DFT results

Crystal  Symmetry  System  Functional  Remark  Result  experiment
HfRh  Pm-3m  -  HSEsol  -  E_form -0.98 eV atom⁻¹  formation enthalpy = -191.6 kJ/mol (experimental value quoted from Topor and Kleppa)
La2S2BrI  Pmm2  -  r2SCAN+D4  without LO-TO splitting  highest optical phonon frequency at Γ 265 1/cm  -
As4GeHgMgSi  I-4  -  GGA-PBEsol  -  volume per atom 24.2 Å^3/atom  -
Al2Cu2S3Te  C2  -  r²SCAN  -  largest squared electromechanical coupling factor for thickness-shear vibration 0.3 %; highest transverse thin-film piezoelectric coefficient e31,f 0.13 C/m2; energy-harvesting figure of merit FOM_max 0.2 GPa  -
C26H24CoF2N8O10  P-1  -  r2SCAN+rVV10  -  E_form -0.42 eV atom⁻¹  -
Ir5RuV2  Pbam  -  r²SCAN  -  E_form -0.48 eV atom⁻¹  -
β-silicon nitride  P63/m  Au_i migration, +1 charge state  r²SCAN  -  E_mig along [0 0 1] 0.21 eV  -
MnO6PdY2  P21/c  -  r2SCAN+U  -  maximum phonon frequency 602 1/cm; highest zone-centre LO frequency 602 1/cm; average phonon wavenumber 328 1/cm; Debye temperature ΘD based on the mean phonon frequency ⟨ω⟩ 630 K; max. phononic bandgap width 0 1/cm; E_ZPE 61.1 meV per atom  -
K2YF5 (potassium yttrium pentafluoride)  Pnma  at 300 K  r²SCAN  -  lattice thermal conductivity along the a axis within a single 100 nm grain 1.0 W m-1 K-1; b-axis κph within one 100 nm crystallite 1.5 W m-1 K-1; c-axis lattice thermal conductivity of a single 100 nm grain 1.0 W m-1 K-1  -
MgSc4  I4/m  -  r²SCAN  -  real dielectric function ε1(633 nm) -4.4; imaginary dielectric function ε2(633 nm) 12  -
Ge2SnSr5  I4/mcm  -  r²SCAN  -  Ge 4p PDOS per atom integrated over occupied states 4.1; centre of gravity of the occupied Ge 4p states with respect to the Fermi energy -1.27 eV  -
W0.238Mo0.762Si2  I4/mmm  randomly mixed alloy  r²SCAN  -  E_form -0.43 eV atom⁻¹  -
PdAuF6  P-1  -  r2SCAN+rVV10  -  maximum phonon frequency 627 1/cm; highest zone-centre LO frequency 627 1/cm; average phonon wavenumber 277 1/cm; Debye temperature ΘD based on the mean phonon frequency ⟨ω⟩ 531 K; max. phononic bandgap width 65 1/cm; E_ZPE 51.5 meV per atom  -
orthorhombic CrB (010) covered by cubic ScS (100)  -  -  r2SCAN+rVV10  -  ideal work of separation 2.40 J/m²; minimum interfacial distance 2.33 Å; work function of ScS minus that of CrB -1.55 eV  -
cubic Cu (110) covered by monoclinic Ta2Te3 (20-1), coincidence cell 4  -  -  r2SCAN+rVV10  -  ideal work of separation 1.14 J/m²; minimum interfacial distance 2.41 Å; work function of Ta2Te3 minus that of Cu 0.183 eV  -
BeP2 (beryllium diphosphide)  P41212  -  r²SCAN  -  Be–P nearest-neighbor distance 2.16 Å  -